With DFT (r2SCAN), we obtain for orthorhombic La<sub>3</sub>ScS<sub>6</sub> (space group Pnnm) a vibrational entropy S<sub>vib</sub> at T = 50 K of 28 J/(mol K), a vibrational entropy S<sub>vib</sub> at T = 100 K of 97 J/(mol K), a vibrational entropy S<sub>vib</sub> at T = 200 K of 224 J/(mol K), a vibrational entropy S<sub>vib</sub> at T = 298 K of 313 J/(mol K), a vibrational entropy S<sub>vib</sub> at T = 600 K of 481 J/(mol K) and a vibrational entropy S<sub>vib</sub> at T = 1000 K of 607 J/(mol K). Calculations on K2Cu2ThS4 (space group C2/m) with DFT (r2SCAN) yield a vibrational entropy S<sub>vib</sub> at T = 50 K of 39.6 J/(mol K), a vibrational entropy S<sub>vib</sub> at T = 100 K of 117.0 J/(mol K), a vibrational entropy S<sub>vib</sub> at T = 200 K of 238.5 J/(mol K), a vibrational entropy S<sub>vib</sub> at T = 298 K of 320.4 J/(mol K), a vibrational entropy S<sub>vib</sub> at T = 600 K of 472.5 J/(mol K) and a vibrational entropy S<sub>vib</sub> at T = 1000 K of 586.8 J/(mol K). Calculations on orthorhombic CsMnCl<sub>3</sub>·2H<sub>2</sub>O (space group Pcca) with r2SCAN+U yield a vibrational entropy S<sub>vib</sub> at T = 50 K of 45 J/(mol K), a vibrational entropy S<sub>vib</sub> at T = 100 K of 110 J/(mol K), a vibrational entropy S<sub>vib</sub> at T = 200 K of 211 J/(mol K), a vibrational entropy S<sub>vib</sub> at T = 298 K of 284 J/(mol K), a vibrational entropy S<sub>vib</sub> at T = 600 K of 428 J/(mol K) and a vibrational entropy S<sub>vib</sub> at T = 1000 K of 544 J/(mol K). Calculations on tetragonal Cs<sub>2</sub>SeBr<sub>4</sub>Cl<sub>2</sub> (space group I4/mmm) with r2SCAN+rVV10 yield a vibrational entropy S<sub>vib</sub> at T = 50 K of 89.1 J/(mol K), a vibrational entropy S<sub>vib</sub> at T = 100 K of 195.3 J/(mol K), a vibrational entropy S<sub>vib</sub> at T = 200 K of 333.0 J/(mol K), a vibrational entropy S<sub>vib</sub> at T = 298 K of 418.5 J/(mol K), a vibrational entropy S<sub>vib</sub> at T = 600 K of 573.3 J/(mol K) and a vibrational entropy S<sub>vib</sub> at T = 1000 K of 686.7 J/(mol K). With DFT (r2SCAN), we obtain for trigonal CsTl(SO<sub>4</sub>)<sub>2</sub> (space group P-3) a vibrational entropy S<sub>vib</sub> at T = 50 K of 52 J/(mol K), a vibrational entropy S<sub>vib</sub> at T = 100 K of 118 J/(mol K), a vibrational entropy S<sub>vib</sub> at T = 200 K of 215 J/(mol K), a vibrational entropy S<sub>vib</sub> at T = 298 K of 289 J/(mol K), a vibrational entropy S<sub>vib</sub> at T = 600 K of 452 J/(mol K) and a vibrational entropy S<sub>vib</sub> at T = 1000 K of 593 J/(mol K). Calculations on Hf2Hg (space group I4/mmm) with DFT (r2SCAN) yield a vibrational entropy S<sub>vib</sub> at T = 50 K of 25.5 J/(mol K), a vibrational entropy S<sub>vib</sub> at T = 100 K of 61.8 J/(mol K), a vibrational entropy S<sub>vib</sub> at T = 200 K of 108.9 J/(mol K), a vibrational entropy S<sub>vib</sub> at T = 298 K of 137.7 J/(mol K), a vibrational entropy S<sub>vib</sub> at T = 600 K of 189.6 J/(mol K) and a vibrational entropy S<sub>vib</sub> at T = 1000 K of 227.7 J/(mol K). Calculations on cubic CdZn<sub>3</sub>S<sub>4</sub> (space group P-43m) with DFT (r2SCAN) yield a vibrational entropy S<sub>vib</sub> at T = 50 K of 29.6 J/(mol K), a vibrational entropy S<sub>vib</sub> at T = 100 K of 84.0 J/(mol K), a vibrational entropy S<sub>vib</sub> at T = 200 K of 179.2 J/(mol K), a vibrational entropy S<sub>vib</sub> at T = 298 K of 248.8 J/(mol K), a vibrational entropy S<sub>vib</sub> at T = 600 K of 380.8 J/(mol K) and a vibrational entropy S<sub>vib</sub> at T = 1000 K of 481.6 J/(mol K). With DFT (r2SCAN), we obtain for orthorhombic Li<sub>3</sub>VO<sub>4</sub> (space group Pmn2<sub>1</sub>) a vibrational entropy S<sub>vib</sub> at T = 50 K of 4.0 J/(mol K), a vibrational entropy S<sub>vib</sub> at T = 100 K of 20.8 J/(mol K), a vibrational entropy S<sub>vib</sub> at T = 200 K of 71.2 J/(mol K), a vibrational entropy S<sub>vib</sub> at T = 298 K of 120.0 J/(mol K), a vibrational entropy S<sub>vib</sub> at T = 600 K of 233.6 J/(mol K) and a vibrational entropy S<sub>vib</sub> at T = 1000 K of 329.6 J/(mol K). With r2SCAN+rVV10, we obtain for monoclinic Ba<sub>2</sub>I<sub>3</sub>Br (space group C2/m) a vibrational entropy S<sub>vib</sub> at T = 50 K of 79.8 J/(mol K), a vibrational entropy S<sub>vib</sub> at T = 100 K of 163.8 J/(mol K), a vibrational entropy S<sub>vib</sub> at T = 200 K of 261.6 J/(mol K), a vibrational entropy S<sub>vib</sub> at T = 298 K of 320.4 J/(mol K), a vibrational entropy S<sub>vib</sub> at T = 600 K of 424.2 J/(mol K) and a vibrational entropy S<sub>vib</sub> at T = 1000 K of 500.4 J/(mol K). Experiment gives Sn (Fd-3m) a standard entropy of 44.1 J/(mol K) (298.15 K, evaluated compilation). With DFT (r2SCAN), we obtain for gray tin (Sn) a vibrational entropy S<sub>vib</sub> at T = 50 K of 8.1 J/(mol K), a vibrational entropy S<sub>vib</sub> at T = 100 K of 18.7 J/(mol K), a vibrational entropy S<sub>vib</sub> at T = 200 K of 33.5 J/(mol K), a vibrational entropy S<sub>vib</sub> at T = 298 K of 42.9 J/(mol K), a vibrational entropy S<sub>vib</sub> at T = 600 K of 60.0 J/(mol K) and a vibrational entropy S<sub>vib</sub> at T = 1000 K of 72.7 J/(mol K). Calculations on cubic ScNi<sub>4</sub>Au (space group F-43m) with DFT (r2SCAN) yield a vibrational entropy S<sub>vib</sub> at T = 50 K of 16.2 J/(mol K), a vibrational entropy S<sub>vib</sub> at T = 100 K of 59.4 J/(mol K), a vibrational entropy S<sub>vib</sub> at T = 200 K of 136.8 J/(mol K), a vibrational entropy S<sub>vib</sub> at T = 298 K of 190.8 J/(mol K), a vibrational entropy S<sub>vib</sub> at T = 600 K of 291.6 J/(mol K) and a vibrational entropy S<sub>vib</sub> at T = 1000 K of 367.2 J/(mol K). With DFT (r2SCAN), we obtain for monoclinic Li<sub>4</sub>Ca<sub>3</sub>Si<sub>2</sub>N<sub>6</sub> (space group C2/m) a vibrational entropy S<sub>vib</sub> at T = 50 K of 9 J/(mol K), a vibrational entropy S<sub>vib</sub> at T = 100 K of 42 J/(mol K), a vibrational entropy S<sub>vib</sub> at T = 200 K of 135 J/(mol K), a vibrational entropy S<sub>vib</sub> at T = 298 K of 225 J/(mol K), a vibrational entropy S<sub>vib</sub> at T = 600 K of 438 J/(mol K) and a vibrational entropy S<sub>vib</sub> at T = 1000 K of 616 J/(mol K). With r2SCAN+rVV10, we obtain for C7H6FNO4 (space group C2/c) a vibrational entropy S<sub>vib</sub> at T = 50 K of 25 J/(mol K), a vibrational entropy S<sub>vib</sub> at T = 100 K of 68 J/(mol K), a vibrational entropy S<sub>vib</sub> at T = 200 K of 146 J/(mol K), a vibrational entropy S<sub>vib</sub> at T = 298 K of 213 J/(mol K), a vibrational entropy S<sub>vib</sub> at T = 600 K of 384 J/(mol K) and a vibrational entropy S<sub>vib</sub> at T = 1000 K of 560 J/(mol K). With r2SCAN+rVV10, we obtain for KTlCl4 (space group I41/a) a vibrational entropy S<sub>vib</sub> at T = 50 K of 53.4 J/(mol K), a vibrational entropy S<sub>vib</sub> at T = 100 K of 116.4 J/(mol K), a vibrational entropy S<sub>vib</sub> at T = 200 K of 202.8 J/(mol K), a vibrational entropy S<sub>vib</sub> at T = 298 K of 258.6 J/(mol K), a vibrational entropy S<sub>vib</sub> at T = 600 K of 360.6 J/(mol K) and a vibrational entropy S<sub>vib</sub> at T = 1000 K of 436.8 J/(mol K). With DFT (r2SCAN), we obtain for rhombohedral RbNbF<sub>6</sub> (space group R-3) a vibrational entropy S<sub>vib</sub> at T = 50 K of 43.2 J/(mol K), a vibrational entropy S<sub>vib</sub> at T = 100 K of 102.4 J/(mol K), a vibrational entropy S<sub>vib</sub> at T = 200 K of 190.4 J/(mol K), a vibrational entropy S<sub>vib</sub> at T = 298 K of 253.6 J/(mol K), a vibrational entropy S<sub>vib</sub> at T = 600 K of 380.0 J/(mol K) and a vibrational entropy S<sub>vib</sub> at T = 1000 K of 478.4 J/(mol K). With r2SCAN+rVV10, we obtain for orthorhombic Sr<sub>2</sub>CaP<sub>4</sub> (space group Fdd2) a vibrational entropy S<sub>vib</sub> at T = 50 K of 18.9 J/(mol K), a vibrational entropy S<sub>vib</sub> at T = 100 K of 67.2 J/(mol K), a vibrational entropy S<sub>vib</sub> at T = 200 K of 154.0 J/(mol K), a vibrational entropy S<sub>vib</sub> at T = 298 K of 214.9 J/(mol K), a vibrational entropy S<sub>vib</sub> at T = 600 K of 331.8 J/(mol K) and a vibrational entropy S<sub>vib</sub> at T = 1000 K of 419.3 J/(mol K).